When a neutral La vacancy (next to 1 S, 2 Se and 3 Te) in La4SSeTe2 (P2/m, #10) (32-atom simulation cell) is calculated with HSE, the density of electronic states g(E) within roughly 0.4 eV on either side of the Fermi level is 0.362 states/eV per atom.
When Bi8Ga15P8Ti (C2, #5) is calculated with r2SCAN+rVV10, the B0 is 62 GPa.
We ran HSE on Al on Hf's site next to Si on Hf's site in HfO2 (Pca21) (remark: the host may rearrange around Al_Hf–Si_Hf(+2); another spin is within 0.1 eV) and found that its spin magnetic moment in the +2 charge state is 3 μ_B.
We ran r²SCAN on ordered Hf0.5Ti0.5N (P4/mmm, #123) (at a temperature of 600 K) and found that its median phonon mean free path for heat conduction is 38 nm, its median velocity of the phonons responsible for heat conduction is 3.1 km s⁻¹ and its median τph (heat carriers) is 14 ps.
When C2H2KN5O2 (P21/c, #14) is calculated with HSE, the calculated VBM–CBM gap is 5.4 eV.
When MoP2 (C2/m) is calculated with r²SCAN, the lightness (L*) is 73, the CIELAB a* is 0.00, the b* coordinate in CIELAB colour space is 1 and the C* is 1.
When a (110)-oriented Mo3W4 surface (C2/m, #12) (8.6 Å thin film) is calculated with r²SCAN, the average nearest-neighbor distance is 2.614 angstrom, the slab thickness d between the centres of the outermost atoms is 7.649 angstrom and the closest atom–atom distance is 2.503 angstrom.
We ran r²SCAN on BaMg3Pb2 (C2/m) and found that its average Ba Bader charge is 1.27 e, its average Mg Bader charge is 1.25 e and its average Pb Bader charge is -2.51 e.
When Rh7Si6Y4 (Im-3m, #229) is calculated with r²SCAN, the Drude plasma frequency is 2.59 eV, the rms Fermi velocity ⟨v_F²⟩^(1/2) is 2.77 ×10⁵ m/s and the product of electrical resistivity ρ and carrier mean free path λ is 21.7 ×10⁻¹⁶ Ω m².
When β-W is calculated with r²SCAN, the high-energy cut-off of the phonon spectrum is 31 meV.
We ran r²SCAN on Al3AuMg3Si2 (P-62m, #189) and found that its mean imaginary dielectric constant ε₂ due to interband transitions at wavelengths of 800 to 2500 nm is 17.
We ran r²SCAN on a (001)-oriented Al2N4Sr3 surface (Pnna, #52) (outermost layer 2 Sr, subsurface Sr, from the bulk band edges) and found that its CBM depth below vacuum is -0.1 eV.
When LiNiO2 (P21/c, #14) is calculated with BEEF-vdW, the largest single-site spin moment (m_max) is 0.735 μ_B.
When CoGa5Rh6 (Immm, #71) is calculated with r²SCAN, the magnetic polarization J is 0.19 T and the P(EF) is -10 %.
We ran r²SCAN on Al3CuRh4 (Pmmm, #47) (external pressure of 1.5 GPa) and found that its calculated VBM–CBM gap is 0.0 eV.
We ran HSE on the (001) surface of Cd5TeS4 (I-4m2) (ending in half a plane of Cd over Te, from the bulk band edges) and found that its surface IP is 5.4 eV.
When GeSTh (I4/mmm, #139) is calculated with r²SCAN, the density ρ is 8.28 g/cm³, the E_hull (compound itself excluded from the hull) is -92 meV per atom, the cohesive energy (E_coh) is 5.83 eV per atom and the electronic density of states at the Fermi level N(EF) is 0.22 per eV per atom. In the lab, GeSTh (tetragonal, P4/nmm) shows a density of 8.46 g/cm³ (powder, X-ray density).
When BNi3Si (C2/m, #12) is calculated with r²SCAN, the average Bader volume of Ni is 10.6 Å3, the average Bader volume of Si is 10.4 Å3 and the average Bader volume of B is 6.6 Å3.
When YRhNpO6 (P-31c) is calculated with r²SCAN, the magnetic polarization J is 0.098 T.
When chrysoberyl (Al2BeO4) is calculated with r2SCAN+U, the enthalpy of formation is -3.3 eV per atom. Experiment gives Al2BeO4 (Pnma) a formation enthalpy of -2301 kJ/mol (298 K, Kubaschewski's thermochemical tables).
We ran r²SCAN on Mg3O4V (Pm-3m, #221) and found that its Néel temperature is 362 K, its T_ord (mean field) is 499 K, its Curie-Weiss temperature θCW is -492 K, its spin wave (SW) bandwidth WSW is 89 meV and its speed of the fastest magnons is 33 km s⁻¹.
When ScIn2 (Cmmm) is calculated with r²SCAN, the lowest principal value of ρe-ph at 300 K from the r2SCAN functional is 13.80 μΩ-cm.
When NiPtSi2 (P21/m, #11) is calculated with PBEsol+SOC, the superconducting energy gap is 0.045 meV, the λL is 51 nm, the ξ is 1700 nm, the phonon-enhanced Sommerfeld coefficient is 5.5 mJ/(K² mol of formula units), the electronic density of states N(EF) for both spin directions is 0.42 per eV per atom and the ħω_p is 4.5 eV.
When MnRh4Ge2 (R-3m) is calculated with r²SCAN, the volume scaling exponent of the magnetic moment is 0.43 and the bulk modulus B is 199 GPa.